Reported measurements

formula, source, direction of the moments
"DyPtSn (P-62m, by neutron diffraction)", measured, in the basal plane